Computed values

Calculations on CeZnAsN (R-3m, No. 166) with DFT (r2SCAN) yield a calculated lowest direct bandgap of 0.44 eV.

With r2SCAN+rVV10, we obtain for CeCd2I8 (C2/m, No. 12) a calculated lowest direct bandgap of 0.36 eV and a calculated band gap in the presence of spin-orbit coupling of 0.27 eV.

With hybrid DFT (HSE06), we obtain for KIrBeH6 (P312, No. 149) a calculated lowest direct bandgap of 4.17 eV, a calculated band gap in the presence of spin-orbit coupling of 3.23 eV and a calculated lowest direct bandgap including spin-orbit interaction of 3.75 eV.

With hybrid DFT (HSE06), we obtain for Y2GeO5 (C2/c, No. 15) a calculated lowest direct bandgap of 5.86 eV and a calculated band gap in the presence of spin-orbit coupling of 5.86 eV.

Calculations on Li2HgP4O12 (P21/c) with hybrid DFT (HSE06) yield a calculated lowest direct bandgap of 5.27 eV, a calculated band gap in the presence of spin-orbit coupling of 5.20 eV and a calculated lowest direct bandgap including spin-orbit interaction of 5.20 eV.

Calculations on RbCmS2 (P63/mmc, No. 194) with hybrid DFT (HSE06) yield a calculated lowest direct bandgap of 3.12 eV and a calculated band gap in the presence of spin-orbit coupling of 2.97 eV.

Calculations on RhPS (P213) with hybrid DFT (HSE06) yield a calculated lowest direct bandgap of 2.46 eV and a calculated band gap in the presence of spin-orbit coupling of 2.21 eV.

Calculations on Ba2Cd2As2O (P63/mmc, No. 194) with hybrid DFT (HSE06) yield a calculated lowest direct bandgap of 1.01 eV and a calculated band gap in the presence of spin-orbit coupling of 0.92 eV.

With hybrid DFT (HSE06), we obtain for C5H9N2O8Tm (C2221, No. 20) (remark: 4f levels left out) a calculated lowest direct bandgap of 6.39 eV.

With hybrid DFT (HSE06), we obtain for KScCrCl6 (C2/c, No. 15) a calculated lowest direct bandgap of 3.26 eV.

Calculations on Ga2TiO5 (Cmcm, No. 63) with hybrid DFT (HSE06) yield a calculated lowest direct bandgap of 4.72 eV and a calculated band gap in the presence of spin-orbit coupling of 4.63 eV.

With hybrid DFT (HSE06), we obtain for Rb2HgO2 (I4/mmm) a calculated lowest direct bandgap of 3.70 eV.

Calculations on KAg2RhF6 (R-3, No. 148) with hybrid DFT (HSE06) yield a calculated lowest direct bandgap of 4.02 eV and a calculated band gap in the presence of spin-orbit coupling of 3.74 eV.

With hybrid DFT (HSE06), we obtain for CsPuGeS3 (P21/m, No. 11) a calculated lowest direct bandgap of 1.46 eV.

Calculations on La2TmCuS5 (Cmc21, No. 36) with hybrid DFT (HSE06) (remark: 4f levels left out) yield a calculated lowest direct bandgap of 0.42 eV.

With hybrid DFT (HSE06), we obtain for C6H5NO5S (P-1, No. 2) a calculated lowest direct bandgap of 4.81 eV and a calculated band gap in the presence of spin-orbit coupling of 4.77 eV.

With hybrid DFT (HSE06), we obtain for TlGdW2O8 (P-3m1, No. 164) a calculated lowest direct bandgap of 5.73 eV and a calculated band gap in the presence of spin-orbit coupling of 5.59 eV.

Calculations on In3AsSe3 (Pmm2, No. 25) with hybrid DFT (HSE06) yield a calculated lowest direct bandgap of 1.02 eV and a calculated band gap in the presence of spin-orbit coupling of 1.00 eV.

With hybrid DFT (HSE06), we obtain for Cu4TiS4 (P-43m) a calculated lowest direct bandgap of 2.60 eV.

With hybrid DFT (HSE06), we obtain for Ba(BF4)2 (C2/m, No. 12) a calculated lowest direct bandgap of 10.61 eV and a calculated band gap in the presence of spin-orbit coupling of 10.59 eV.

With hybrid DFT (HSE06), we obtain for Ag4Ti3S8 (P3m1, No. 156) a calculated lowest direct bandgap of 0.40 eV.

Calculations on Bi7Nb3O18 (P1, No. 1) with hybrid DFT (HSE06) yield a calculated lowest direct bandgap of 3.29 eV, a calculated band gap in the presence of spin-orbit coupling of 3.25 eV and a calculated lowest direct bandgap including spin-orbit interaction of 3.25 eV.

Calculations on ZrMoO5 (C2/c, No. 15) with r2SCANh yield a calculated lowest direct bandgap of 3.39 eV, a calculated band gap in the presence of spin-orbit coupling of 3.35 eV, a density of 3.85 g/cm^3 and a decomposition energy (negative if stable) of 90 meV atom⁻¹.

With hybrid DFT (HSE06), we obtain for loellingite FeAs2 a calculated lowest direct bandgap of 1.74 eV and a calculated band gap in the presence of spin-orbit coupling of 1.31 eV. Measurements on it find a band gap of 0.22 eV.

Calculations on CsLu7Se11 (Cmce, No. 64) (structure relaxed with r2SCAN+rVV10) with G0W0@r2SCAN yield a calculated lowest direct bandgap of 2.94 eV.

Calculations on BiTaO4 (Pnna, No. 52) (geometry: r2SCAN) with LC-ωPBE yield a calculated lowest direct bandgap of 9.67 eV. In experiments on BiTaO4 (P-1), the band gap is 2.77 eV (powder, UV-visible diffuse reflectance).

Calculations on FrAm(SeO4)2 (P-1) with hybrid DFT (HSE06) yield a calculated lowest direct bandgap of 3.42 eV.

Calculations on Mg3WN4 (Pmn21, No. 31) with DFT (r2SCAN) yield a calculated lowest direct bandgap of 4.19 eV.

Calculations on C16H39NaO6Si3 (R3, No. 146) with hybrid DFT (HSE06) yield a calculated lowest direct bandgap of 4.84 eV and a calculated band gap in the presence of spin-orbit coupling of 4.80 eV.

With hybrid DFT (HSE06), we obtain for SrMnB2O5 (Pbca) a calculated lowest direct bandgap of 5.19 eV.

With r2SCAN+rVV10, we obtain for Ag2CuBr4 (I-42m, No. 121) a calculated lowest direct bandgap of 0.37 eV.

With hybrid DFT (HSE06), we obtain for Cs2(N3)I (P4/mbm, No. 127) a calculated lowest direct bandgap of 5.36 eV, a calculated band gap in the presence of spin-orbit coupling of 5.04 eV and a calculated lowest direct bandgap including spin-orbit interaction of 5.04 eV.